Q: What does r2SCAN, of the electrons alone, at long wavelengths give for Pb2SnF6 [Aem2]?
A: The refractive index (RI) is 1.828 and the double refraction is 0.040.

Q: What does r2SCAN give for hexagonal Li-Mo-Rh compound LiMoRh6 [P-6m2, no. 187]?
A: The cell volume per atom is 13.6 Å³ per atom.

In the lab, YTe (Fm-3m) shows a volume of 28.57 Å³/atom (diffraction).
Q: What does r2SCAN give for tetragonal yttrium monotelluride [P4/nmm, no. 129]?
A: The cell volume per atom is 29.2 Å³ per atom.

Task: estimate the PBE result for gray tin (tin) (+2% [111] uniaxial strain).
Answer: minimum optical phonon frequency ω_min at the Γ point (imaginary modes negative) 177.9 cm-1